Calculated properties

| crystal | symmetry | case | method | remark | result | experimental value |
|---|---|---|---|---|---|---|
| SrZnOSe | P6_3mc | p-type conduction | r2SCAN + spin-orbit coupling | - | S at carrier concentration 1e+18 cm⁻³ and T = 900 K 668 uV/K; S at carrier concentration 1e+19 cm⁻³ and T = 900 K 471 uV/K; S at carrier concentration 1e+20 cm⁻³ and T = 900 K 283 uV/K; S at carrier concentration 1e+21 cm⁻³ and T = 900 K 130 uV/K | - |
| La3CuSiS7 | P6_3 | lanthanum-on-copper antisite defect (La_Cu), growth conditions giving the lowest defect formation energy | r2SCAN with HSE06 band edges | further charges may be stable | ΔH_f (E_F = E_VBM + E_g/2) 2.00 eV | - |
| WB2 | R-3m | - | HSE06 | - | E_form -0.35 eV per atom | - |
| Cs2AgAcCl6 | Fm-3m | - | r2SCAN+rVV10 | - | V/N 33.7 Å3/atom | - |
| double perovskite Ba2CoWO6 | - | - | r2SCAN+U | - | Co spin moment 2.65 Bohr magnetons | ordered moment = 2 μB (for Co, at 2 K, by neutron diffraction, on a powder) |
| La2IrGa2 | C2/m | - | r²SCAN | - | ρλ along the worst axis 37.3 ×10⁻¹⁶ Ω m² | - |
| Sr2CaTeO6 | P2_1/c | - | r²SCAN | - | E_form -2.62 eV per atom | - |
| Cs3Cu2CdBr9 | P-3m1 | - | r2SCAN+U+rVV10 | - | N_3d(E_F) of Cu in states/(eV·Cu atom) 0.57; N_4d(E_F) of Cd in states/(eV·Cd atom) 0.026; N_4p(E_F) of Br in states/(eV·Br atom) 0.32 | - |
| SrTiGeO5 | P21/c | holes | HSE06 + spin-orbit coupling | - | S at carrier concentration 1e+18 cm⁻³ and T = 600 K 803 uV/K; S at carrier concentration 1e+19 cm⁻³ and T = 600 K 604 uV/K; S at carrier concentration 1e+20 cm⁻³ and T = 600 K 406 uV/K; S at carrier concentration 1e+21 cm⁻³ and T = 600 K 209 uV/K | - |
| KCaRu4P4 | P4/mmm | - | r²SCAN | - | net magnetic moment μ 0.00 μB per atom | - |
| SrHgSb2O7 | Imma | - | G0W0 from r2SCAN | - | calculated minimum direct gap minus fundamental gap from G0W0, excluding exciton binding 0.62 eV | - |
| TiV2Ir | Ama2 | - | r²SCAN | - | Drude plasma energy ħΩ_p 3.18 eV; root-mean-square Fermi velocity 2.71 ×10⁵ m/s; product of resistivity and mean free path 14.2 ×10⁻¹⁶ Ω m²; smallest intraband plasma frequency 2.89 eV; ω_p,max 3.40 eV; resistivity × MFP along the best axis 12.7 ×10⁻¹⁶ Ω m² | - |